DFT results

Formula & Space group & System & Theory & Remark & Result & observed \\
\hline
c-BN & - & - & DFT (PBEsol) & - & a 3.607 Å; volumetric mass density 3.511 g cm⁻³; average nearest-neighbor distance ⟨d_NN⟩ 1.562 Å; shortest B nearest-neighbour distance 1.562 Å; maximum distance from B to its first-shell neighbors 1.562 Å & a = 3.615 Å (zinc blende, high-pressure form), density = 3.45 g/cm³ (zincblende, experimental, not X-ray) \\
As2 Ba1 Hg1 Sr1 & P3m1, No. 156 & - & PET-MAD-S 1.6 (machine-learned potential) & - & lowest optical phonon frequency at Γ (imaginary shown as negative) 52.79 1/cm & - \\
Cu1 Hf1 Na1 S3 & Cmcm, No. 63 & - & r2SCAN meta-GGA & - & net magnetization 0.00 μB/atom & - \\
Al1 B1 P1 Sb1 & P3m1, No. 156 & - & PET-MAD-S 1.6 (machine-learned potential) & doubtful & direction-averaged lattice contribution to the thermal conductivity at room temperature 72.69 W/(m K); phonon thermal conductivity perpendicular to the c-axis at room temperature 84.70 W/(m K); c-axis phonon thermal conductivity κ_ph at room temperature 48.68 W/(m K); isotropic average of the lattice thermal conductivity tensor at room temperature in the absence of isotopic disorder 75.17 W/(m K) & - \\
Cs2 Ga1 I6 Sc1 & R-3, No. 148 & - & r2SCAN+rVV10 & - & volumetric mass density 4.45 g cm⁻³; energy above the lowest-energy combination of other phases 55 meV/atom; cohesive energy per atom 3.12 eV/atom & - \\
Si2 V2 Y1 & I4/mmm, No. 139 & - & DFT (PBE) & - & volumetric mass density 4.93 g cm⁻³; energy above the lowest-energy combination of other phases 41 meV/atom; cohesive energy per atom 5.45 eV/atom; electronic density of states at the Fermi level N(E_F) 0.43 per eV per atom & - \\
Ag1 Ir2 W1 & P4/mmm, No. 123 & - & r2SCAN meta-GGA & - & lowest optical phonon frequency at Γ (imaginary shown as negative) 97.26 1/cm & - \\
Ga2 O6 U1 & P-31m, No. 162 & - & DD-r2SCANH with spin-orbit coupling & - & smallest vertical gap relative to the band gap E_g, both from DD-r2SCANH 0.03 eV & - \\
ordered MoAs0.5P0.5 & P-6m2, No. 187 & - & r2SCAN meta-GGA & - & cell volume per atom 15.2 Å³ per atom & - \\
Cl1 F3 Sn1 & P4/nmm, No. 129 & - & r2SCAN+rVV10 & - & shear elastic modulus 23 GPa; Young modulus 58 GPa & - \\
Cl2 O2 Ti1 Zn1 & - & Br_Cl defect (next to 2 Ti) in a sheet, substituted fraction x = 1/8 & DFT (PBE) & - & a 3.383 Å; lattice parameter b 3.739 Å; z_max − z_min of the atomic positions 5.584 Å; mean distance between the dopant and its 2 nearest neighbours 2.622 Å; ΔA_atom/A_atom 0.512 % & - \\
Cu4 Li1 Te4 Y1 & P2/m, No. 10 & - & HSE06 hybrid DFT & - & calculated minimum direct band gap 1.21 eV & - \\
Ag2Al2Te3S & C2 & - & r2SCAN+rVV10 & - & cell volume per atom 27.6 Å³ per atom & - \\
delafossite CuScO2 & R-3m, No. 166 & - & DFT (PBEsol) & - & calculated E_g 2.17 eV & optical gap = 3.88 eV (3-layer polytype, powder, UV-vis absorption spectra) \\
tetragonal inverse spinel Zn2GeO4 & - & - & r2SCAN meta-GGA & - & energy separation to the next band at the valence band maximum 0.00 eV; minimum energy separation to the next conduction band for states near the CBM 2.72 eV; smallest energy separation to the next band among states near the valence band maximum 0.00 eV; abs(E_c↑ − E_c↓) 0.00 eV; energy separation between the VBM and the opposite-spin valence band edge 0.00 eV & - \\
As2 Eu1 Pb2 & P-3m1, No. 164 & - & DFT (PBE) & - & net magnetization 1.39 μB/atom & - \\
cubic Laves phase LuAl2 & - & - & r2SCAN meta-GGA & - & cell volume per atom 19.1 Å³ per atom & - \\
Ca3 Pb1 Sn2 & P4/mmm, No. 123 & - & r2SCAN meta-GGA & - & cell volume per atom 28.3 Å³ per atom & - \\
Cs2 F6 Si1 & Fm-3m, No. 225 & - & HSE06 hybrid DFT & - & calculated E_g 9.07 eV & - \\
cubic Laves phase SrRh2 & - & - & DFT (PBE) & - & cell volume per atom 19.5 Å³ per atom & - \\
RbNbMoO6 & P41 & - & r2SCAN, quasi-harmonic to first order & - & r²SCAN orientation-averaged coefficient of linear thermal expansion at room temperature 4.8 ppm/°C; average linear thermal expansion coefficient from 300 to 1000 K calculated with r2SCAN 5.4 ppm/°C; average Grüneisen parameter at room temperature (r2SCAN) 0.52; r2SCAN thermal pressure coefficient at room temperature 1.03 MPa/K; linear thermal expansion coefficient along the a axis at room temperature (r2SCAN) 11.4 ppm/°C; r2SCAN lattice thermal expansion coefficient (1/b)(db/dT) at room temperature 11.4 ppm/°C & - \\
In1 Na1 S2 & Pmc2_1, No. 26 & - & HSE06+D3 & - & formation energy per atom -1.00 eV/atom & - \\
rock-salt NaBr & Fm-3m & -1.5% biaxial strain in the (110) plane & DFT-LDA & - & cell volume per atom 24.2 Å³ per atom & unstrained NaBr (Fm-3m): volume = 26.64 Å³/atom (diffraction) \\
Lu1 Se2 Tl1 & R-3m, No. 166 & - & r2SCAN+rVV10 & - & volumetric mass density 8.14 g cm⁻³; energy above the lowest-energy combination of other phases -72 meV/atom; cohesive energy per atom 4.63 eV/atom & - \\